Calculated properties

ordered Au3In0.5Al0.5 (C2/m, monoclinic) was studied in r2SCAN, where its E_hull equals 49 meV/atom, its cohesive energy equals 3.47 eV atom⁻¹, its electronic density of states at the Fermi level N(EF) equals 0.32 per eV per atom, its unrenormalised electronic heat capacity coefficient equals 3.00 mJ/(mol K²), its ρ equals 15.13 g/cm^3 and its formation energy E_f calculated with spin–orbit coupling (SOC) equals -0.158 eV atom⁻¹.
Within r2SCAN, MnCu2Au2 (C2/m, monoclinic) is found to have an E_hull of 35 meV/atom, a cohesive energy of 3.72 eV atom⁻¹, an electronic density of states at the Fermi level N(EF) of 0.30 per eV per atom, an unrenormalised electronic heat capacity coefficient of 3.55 mJ/(mol K²), a ρ of 13.06 g/cm^3 and a formation energy E_f calculated with spin–orbit coupling (SOC) of -0.161 eV atom⁻¹.
Within r2SCAN, CaMgPd4Sn2 (R-3m) is found to have an E_hull of 28 meV/atom, a cohesive energy of 4.03 eV atom⁻¹, an electronic density of states at the Fermi level N(EF) of 0.36 per eV per atom, an unrenormalised electronic heat capacity coefficient of 6.72 mJ/(mol K²), a ρ of 8.23 g/cm^3 and a formation energy E_f calculated with spin–orbit coupling (SOC) of -0.687 eV atom⁻¹.
Within r2SCAN, TaVNi (Amm2, orthorhombic) is found to have an E_hull of 12 meV/atom, a cohesive energy of 5.98 eV atom⁻¹, an electronic density of states at the Fermi level N(EF) of 0.86 per eV per atom, an unrenormalised electronic heat capacity coefficient of 6.06 mJ/(mol K²), a ρ of 11.71 g/cm^3 and a formation energy E_f calculated with spin–orbit coupling (SOC) of -0.220 eV atom⁻¹.
Within r2SCAN, Ni5Ir (C2/m, monoclinic) is found to have an E_hull of 15 meV/atom, a cohesive energy of 5.06 eV atom⁻¹, an electronic density of states at the Fermi level N(EF) of 1.11 per eV per atom, an unrenormalised electronic heat capacity coefficient of 15.66 mJ/(mol K²), a ρ of 11.9 g/cm^3 and a formation energy E_f calculated with spin–orbit coupling (SOC) of 0.003 eV atom⁻¹.
Within r2SCAN, Ba3Mn2S7 (I4/mmm) is found to have an E_hull of 80 meV/atom, a cohesive energy of 4.34 eV atom⁻¹, an electronic density of states at the Fermi level N(EF) of 0.38 per eV per atom, an unrenormalised electronic heat capacity coefficient of 10.9 mJ/(mol K²) and a ρ of 4.36 g/cm^3.
MgAu5Al (P4/mmm, tetragonal) was studied in r2SCAN, where its E_hull equals 52 meV/atom, its cohesive energy equals 3.52 eV atom⁻¹, its electronic density of states at the Fermi level N(EF) equals 0.33 per eV per atom, its unrenormalised electronic heat capacity coefficient equals 5.46 mJ/(mol K²), its ρ equals 13.75 g/cm^3 and its formation energy E_f calculated with spin–orbit coupling (SOC) equals -0.331 eV atom⁻¹.
Within r2SCAN, PdAgAu6 (Amm2, orthorhombic) is found to have an E_hull of 11 meV/atom, a cohesive energy of 3.51 eV atom⁻¹, an electronic density of states at the Fermi level N(EF) of 0.31 per eV per atom, an unrenormalised electronic heat capacity coefficient of 5.84 mJ/(mol K²), a ρ of 16.89 g/cm^3 and a formation energy E_f calculated with spin–orbit coupling (SOC) of -0.068 eV atom⁻¹.
Within r2SCAN, Zr6FeP2 (P-62m, hexagonal) is found to have an E_hull of 88 meV/atom, a cohesive energy of 5.84 eV atom⁻¹, an electronic density of states at the Fermi level N(EF) of 0.67 per eV per atom, an unrenormalised electronic heat capacity coefficient of 14.13 mJ/(mol K²) and a ρ of 6.55 g/cm^3.
Within r2SCAN, CsCl-type LiPd is found to have an E_hull of 23 meV/atom, a cohesive energy of 3.23 eV atom⁻¹, an electronic density of states at the Fermi level N(EF) of 0.28 per eV per atom, an unrenormalised electronic heat capacity coefficient of 1.34 mJ/(mol K²) and a ρ of 7.26 g/cm^3.
Nb3WIr4 (Pmmm) was studied in r2SCAN, where its E_hull equals 23 meV/atom, its cohesive energy equals 7.49 eV atom⁻¹, its electronic density of states at the Fermi level N(EF) equals 0.69 per eV per atom, its unrenormalised electronic heat capacity coefficient equals 12.96 mJ/(mol K²), its ρ equals 16.37 g/cm^3 and its formation energy E_f calculated with spin–orbit coupling (SOC) equals -0.513 eV atom⁻¹.
Within r2SCAN, Y2RhP (Amm2) is found to have an E_hull of 95 meV/atom, a cohesive energy of 5.54 eV atom⁻¹, an electronic density of states at the Fermi level N(EF) of 0.16 per eV per atom, an unrenormalised electronic heat capacity coefficient of 1.52 mJ/(mol K²) and a ρ of 6.17 g/cm^3.
Rh5PtGa4 (P4/mmm, tetragonal) was studied in r2SCAN, where its E_hull equals 29 meV/atom, its cohesive energy equals 5.00 eV atom⁻¹, its electronic density of states at the Fermi level N(EF) equals 0.59 per eV per atom, its unrenormalised electronic heat capacity coefficient equals 13.9 mJ/(mol K²), its ρ equals 11.91 g/cm^3 and its formation energy E_f calculated with spin–orbit coupling (SOC) equals -0.571 eV atom⁻¹.
MnSb3 (Im-3) was studied in r2SCAN+rVV10, where its E_hull equals 65 meV/atom, its cohesive energy equals 3.02 eV atom⁻¹, its electronic density of states at the Fermi level N(EF) equals 0.41 per eV per atom, its unrenormalised electronic heat capacity coefficient equals 3.88 mJ/(mol K²), its ρ equals 6.41 g/cm^3 and its formation energy E_f calculated with spin–orbit coupling (SOC) equals -0.054 eV atom⁻¹.
Within r2SCAN, FeAu (P4/mmm, tetragonal) is found to have an E_hull of 111 meV/atom, a cohesive energy of 3.93 eV atom⁻¹, an electronic density of states at the Fermi level N(EF) of 0.53 per eV per atom, an unrenormalised electronic heat capacity coefficient of 2.48 mJ/(mol K²), a ρ of 13.93 g/cm^3 and a formation energy E_f calculated with spin–orbit coupling (SOC) of 0.083 eV atom⁻¹.
Within r2SCAN, CaLa2Cu (Cmcm, orthorhombic) is found to have an E_hull of 63 meV/atom, a cohesive energy of 3.48 eV atom⁻¹, an electronic density of states at the Fermi level N(EF) of 0.91 per eV per atom, an unrenormalised electronic heat capacity coefficient of 8.60 mJ/(mol K²) and a ρ of 5.06 g/cm^3.
YPt3 (P63/mmc, hexagonal) was studied in r2SCAN, where its E_hull equals 22 meV/atom, its cohesive energy equals 6.33 eV atom⁻¹, its electronic density of states at the Fermi level N(EF) equals 0.83 per eV per atom, its unrenormalised electronic heat capacity coefficient equals 7.84 mJ/(mol K²), its ρ equals 16.19 g/cm^3 and its formation energy E_f calculated with spin–orbit coupling (SOC) equals -0.990 eV atom⁻¹. As measured, YPt3 (Pm-3m) has a formation enthalpy of -347.6 kJ/mol, or -0.9007 eV/atom (direct synthesis calorimetry).
VWIr2 (Cmmm) was studied in r2SCAN, where its E_hull equals 38 meV/atom, its cohesive energy equals 7.14 eV atom⁻¹, its electronic density of states at the Fermi level N(EF) equals 0.73 per eV per atom, its unrenormalised electronic heat capacity coefficient equals 6.84 mJ/(mol K²), its ρ equals 17.94 g/cm^3 and its formation energy E_f calculated with spin–orbit coupling (SOC) equals -0.412 eV atom⁻¹.
Sr2Ir4Ge3As (P-4m2, tetragonal) was studied in r2SCAN, where its E_hull equals 57 meV/atom, its cohesive energy equals 5.32 eV atom⁻¹, its electronic density of states at the Fermi level N(EF) equals 0.43 per eV per atom, its unrenormalised electronic heat capacity coefficient equals 10.2 mJ/(mol K²), its ρ equals 10.92 g/cm^3 and its formation energy E_f calculated with spin–orbit coupling (SOC) equals -0.650 eV atom⁻¹.
Nb2Cr3Al (R-3m) was studied in r2SCAN, where its E_hull equals 142 meV/atom, its cohesive energy equals 4.52 eV atom⁻¹, its electronic density of states at the Fermi level N(EF) equals 0.54 per eV per atom, its unrenormalised electronic heat capacity coefficient equals 7.56 mJ/(mol K²) and its ρ equals 7.23 g/cm^3.
Within r2SCAN, Co2GaSe4 (Fd-3m, cubic) is found to have an E_hull of 55 meV/atom, a cohesive energy of 3.62 eV atom⁻¹, an electronic density of states at the Fermi level N(EF) of 0.26 per eV per atom, an unrenormalised electronic heat capacity coefficient of 4.34 mJ/(mol K²) and a ρ of 6.30 g/cm^3.
Within r2SCAN, HfIrAuZn (I-4m2, tetragonal) is found to have an E_hull of 100 meV/atom, a cohesive energy of 5.16 eV atom⁻¹, an electronic density of states at the Fermi level N(EF) of 0.14 per eV per atom, an unrenormalised electronic heat capacity coefficient of 1.32 mJ/(mol K²), a ρ of 16.28 g/cm^3 and a formation energy E_f calculated with spin–orbit coupling (SOC) of -0.582 eV atom⁻¹.
YRu4Sn6 (I-42m, tetragonal) was studied in r2SCAN, where its E_hull equals 0.0 meV/atom, its cohesive energy equals 4.77 eV atom⁻¹, its electronic density of states at the Fermi level N(EF) equals 0.63 per eV per atom, its unrenormalised electronic heat capacity coefficient equals 16.3 mJ/(mol K²), its ρ equals 8.66 g/cm^3 and its formation energy E_f calculated with spin–orbit coupling (SOC) equals -0.327 eV atom⁻¹.
Nb2NiGe2 (C2/m) was studied in r2SCAN, where its E_hull equals 34 meV/atom, its cohesive energy equals 5.52 eV atom⁻¹, its electronic density of states at the Fermi level N(EF) equals 0.21 per eV per atom, its unrenormalised electronic heat capacity coefficient equals 2.45 mJ/(mol K²) and its ρ equals 8.56 g/cm^3.